{"formula": "GaIn2LiI4", "sg": "P2/m", "xc": "PBEsol", "formation energy per atom [eV per atom]": -0.7}
{"formula": "Y5Sb3", "sg": "P63/mcm", "experimental value": "formation enthalpy -888.4 kJ/mol (powder, high-temperature direct synthesis calorimetry)", "xc": "r²SCAN", "formation energy per atom [eV per atom]": -1.1}
{"formula": "Pd4Zr2HfSb4", "sg": "Pm", "xc": "r²SCAN", "formation energy per atom [eV per atom]": -0.7}
{"formula": "CrNbB3", "sg": "C2/m", "case": "(2+2) SL", "xc": "optPBE-vdW", "remark": "doubtful: it includes the strain energy of another functional's geometry", "formation energy per atom [eV per atom]": -0.5}
{"formula": "Ca3Ba2O5", "sg": "P2_1/m", "xc": "r²SCAN", "formation energy per atom [eV per atom]": -3.0}
{"formula": "TiLa3Sb5", "sg": "P6_3/mcm", "xc": "r2SCAN+rVV10", "formation energy per atom [eV per atom]": -1.2}
{"formula": "GaCuLaCa", "sg": "F-43m", "xc": "MS2", "formation energy per atom [eV per atom]": -0.3}
{"formula": "Mo3TlSe3", "sg": "P6_3/m", "xc": "r2SCAN+rVV10", "formation energy per atom [eV per atom]": -0.6}
{"formula": "RhMnTiGe", "sg": "F-43m", "xc": "LAK", "formation energy per atom [eV per atom]": -0.4}
{"formula": "Ag2RbSbS4", "sg": "P3_221", "xc": "r2SCAN+rVV10", "formation energy per atom [eV per atom]": -0.5}
{"formula": "SrCa7Mn7TiO24", "sg": "R3m", "xc": "r2SCAN+U", "formation energy per atom [eV per atom]": -2.6}
{"formula": "ScAgKCl6", "sg": "C2", "xc": "r2SCAN+rVV10", "formation energy per atom [eV per atom]": -1.8}
{"formula": "VCr", "sg": "Imma", "xc": "r²SCAN", "formation energy per atom [eV per atom]": 0.0}
{"formula": "Y3MgRuIr2Zn2", "sg": "Amm2", "xc": "r²SCAN", "formation energy per atom [eV per atom]": -0.6}
{"formula": "PtRh2Fe", "sg": "I-4m2", "xc": "PBEsol", "formation energy per atom [eV per atom]": -0.1}
{"formula": "SnCdNd", "sg": "I4/mmm", "xc": "r²SCAN", "formation energy per atom [eV per atom]": -0.7}
{"formula": "BiNiZr", "sg": "Cmcm", "xc": "r2SCAN+rVV10", "formation energy per atom [eV per atom]": -0.4}
{"formula": "Li3Ho2BiSe6", "sg": "C2/m", "xc": "r²SCAN", "formation energy per atom [eV per atom]": -1.6}
{"formula": "In2NiSrO5", "sg": "Pbam", "xc": "r2SCAN+U", "formation energy per atom [eV per atom]": -2.0}
{"formula": "Hf4Bi2SbP", "sg": "P-3m1", "xc": "r²SCAN", "formation energy per atom [eV per atom]": -0.6}
{"formula": "Zn3Pd2Ce", "sg": "P6/mmm", "xc": "r²SCAN", "formation energy per atom [eV per atom]": -0.6}
{"formula": "Th2Cu3K3S7", "sg": "Cmcm", "xc": "PBEsol", "formation energy per atom [eV per atom]": -1.3}
{"formula": "SrCrPu2N4", "sg": "Cmcm", "xc": "r²SCAN", "formation energy per atom [eV per atom]": -1.2}
{"formula": "TiVMoO6", "sg": "P42nm", "xc": "r2SCAN+U", "formation energy per atom [eV per atom]": -2.6}